Computed values

1. GaInCuAuTe$_4$ (I-4): hybrid DFT (HSE06) mean electron effective mass 0.06 electron masses
2. film of Fm-3m YP(100) on I-42m Cu$_2$WS$_4$(001): r2SCAN+rVV10 shortest distance across 3.00 Å, interface dipole -0.23 eV
3. Mg-Ag-Ga compound Mg$_5$Ag$_2$Ga$_5$ (C2/m): DFT (r2SCAN) permittivity at 633 nm (ε1) -16, permittivity at 633 nm (ε2) 29
4. vanadium ruthenium germanide V$_{12}$RuGe$_3$ (Pmmm), neutral vanadium on the Ge site (site 1 of 2), calculated in a cell of 32 atoms: DFT (r2SCAN) density of states within about 0.4 eV of the Fermi level 0.898 states/eV per atom
5. Ba2CuTeO6 (P-1): r2SCAN and HSE06 electronic permittivity 3.92, ionic permittivity 11.7, refractive index 1.98, birefringence 0.087, reflectance below the gap 0.108, electronic polarisability 16.7 Å³ per formula unit
6. strontium calcium yttrium sulfide SrCa$_2$YS$_4$ (P2/m): DFT (r2SCAN) interband ε2 (0.5 eV) 0.10, interband ε2 (0.75 eV) 0.04, interband ε2 (1 eV) 1.3, interband ε2 (1.25 eV) 1.0, interband ε2 (1.5 eV) 0.58, interband ε2 (2 eV) 0.43
7. SrO2 (C2/c): DFT (r2SCAN) (remark: without LO-TO splitting) highest zone-center phonon frequency 882 cm⁻¹ [experiment: SrO2 (I4/mmm): highest zone-centre phonon = 865 cm⁻¹ (powder, Raman)]
8. Zn$_2$MgSrBa$_2$Se$_6$ (C2/m): WC (remark: doubtful: it includes the strain energy of another functional's geometry) formation energy -1.5 eV per atom
9. YbCdO$_2$H$_2$Br$_2$ (P3m1): r2SCAN+rVV10 field gradient Vzz (Cd) 9.44 ×10²¹ V/m², field gradient's asymmetry (Cd) 0.00
10. Rb2Bi2US6 (C2/m): r2SCAN+rVV10 net magnetic moment 0.0 μB per atom
11. P-3m1 SnSe2(0001) on P42/mnm CoF2(100): r2SCAN+rVV10 work of separation 0.25 J/m², shortest distance across 3.06 Å, interface dipole -0.20 eV
12. Cr$_2$LiIO$_6$ (R3): sX-LDA largest spin moment on one atom 3.081 μB
13. ordered AgI$_{0.75}$Br$_{0.25}$ (I-42m): DFT-PBEsol lowest optical phonon at the zone centre (negative if imaginary) 24.25 cm⁻¹
14. rubidium oxide RbO$_3$ (P2$_1$): MS1 density of states within about 0.2 eV of the Fermi level 0.890 states/eV per atom
15. CaLaPt10Sb2 (R-3): DFT (r2SCAN) states at Fermi level with spin-orbit coupling 0.65 per eV per atom
16. HfSiTe (P4/nmm), holes: r2SCAN with spin–orbit coupling (remark: The undoped crystal's own electrons and holes change the coefficient by 10 μV/K or more up to 10²¹ per cm³ at 300 K, up to 10²¹ at 600 K and up to 10²¹ at 900 K, and the second set's often at heavier doping and lower temperature too. Those values, of which some even have their sign reversed, hang on the overlap, and on giving electrons and holes the same relaxation time. r2SCAN can close a real gap. HSE06 gives these bands no gap) Seebeck coefficient at 900 K (doping 1e+18 per cm³) -4 μV/K, Seebeck coefficient at 900 K (doping 1e+19 per cm³) -4 μV/K, Seebeck coefficient at 900 K (doping 1e+20 per cm³) -4 μV/K